Calculated properties

Ti₂CuSb₃ (P4̄m2), at the lattice parameters of CuTa₂Sb₃ | GGA-PBEsol | elastic stiffness constant C33: 170.1 GPa | elastic stiffness constant C44: 52.21 GPa | isotropic Poisson ratio (VRH): 0.262 | vL (polycrystal): 4.901 km/s | speed of sound (shear waves, polycrystal): 2.782 km/s | Debye temperature from elastic constants: 343.6 K
K₂CdC₄N₄ (Fd3̄m) | vdW-DF3-opt2 | elastic stiffness constant C33: 22.3 GPa | elastic stiffness constant C44: 1.9 GPa | elastic stiffness constant C66: 1.9 GPa
hexagonal close-packed Lu | r2SCAN+D3 | elastic stiffness constant C33: 103 GPa | elastic stiffness constant C44: 37.3 GPa | elastic stiffness constant C66: 33.8 GPa [experimental value: C33 = 80.86 GPa (hcp, single crystal, 300 K), C44 = 26.8 GPa (single crystal), C66 = 28.5 GPa (hcp, single crystal, 147.4 K)]
Ba2CoCuN (P4/mmm) | GGA-PBEsol | elastic stiffness constant C33: 258.4 GPa | elastic stiffness constant C44: 18.24 GPa | isotropic Poisson ratio (VRH): 0.289 | vL (polycrystal): 4.133 km/s | speed of sound (shear waves, polycrystal): 2.251 km/s | Debye temperature from elastic constants: 266.9 K
A15 V3Si (Pm-3n) | BLYP | elastic stiffness constant C33: 199 GPa | elastic stiffness constant C44: 50.5 GPa | elastic stiffness constant C66: 50.5 GPa [experimental value: C44 = 76.6 GPa (4.2 K)]
Fe₂P (P6̄2m) | r2SCAN+rVV10 | elastic stiffness constant C33: 351 GPa | elastic stiffness constant C44: 132 GPa | elastic stiffness constant C66: 118 GPa
zinc-blende InP | GGA-PBEsol | elastic stiffness constant C33: 94.6 GPa | elastic stiffness constant C44: 43.1 GPa | elastic stiffness constant C66: 43.1 GPa [experimental value: C44 = 46 GPa (cubic ZnS structure)]
LiIn3P2Te2 (P-4m2) | N12 | elastic stiffness constant C33: 55.09 GPa | elastic stiffness constant C44: 14.98 GPa | isotropic Poisson ratio (VRH): 0.313 | vL (polycrystal): 3.643 km/s | speed of sound (shear waves, polycrystal): 1.899 km/s | Debye temperature from elastic constants: 207.5 K
AuK₂Cs₃Sb₂ (R3̄m) | GGA-PBEsol | elastic stiffness constant C33: 40.81 GPa | elastic stiffness constant C44: 5.44 GPa | isotropic Poisson ratio (VRH): 0.277 | vL (polycrystal): 2.406 km/s | speed of sound (shear waves, polycrystal): 1.336 km/s | Debye temperature from elastic constants: 129.9 K
La2AsO2 (I4/mmm) | r²SCAN | elastic stiffness constant C33: 111.7 GPa | elastic stiffness constant C44: 15.18 GPa | isotropic Poisson ratio (VRH): 0.320 | vL (polycrystal): 4.223 km/s | speed of sound (shear waves, polycrystal): 2.174 km/s | Debye temperature from elastic constants: 260.7 K
Ca₃PClI₂ (P4/mmm) | r²SCAN | elastic stiffness constant C33: 79.47 GPa | elastic stiffness constant C44: 16.18 GPa | isotropic Poisson ratio (VRH): 0.233 | vL (polycrystal): 4.538 km/s | speed of sound (shear waves, polycrystal): 2.679 km/s | Debye temperature from elastic constants: 279.9 K
α-Tb | revPBE | elastic stiffness constant C33: 77.2 GPa | elastic stiffness constant C44: 22.8 GPa | elastic stiffness constant C66: 23.3 GPa [experimental value: C33 = 74.4 GPa (hexagonal, single crystal, 298 K), C44 = 21.4 GPa (α, hcp, single crystal, 300 K, adiabatic)]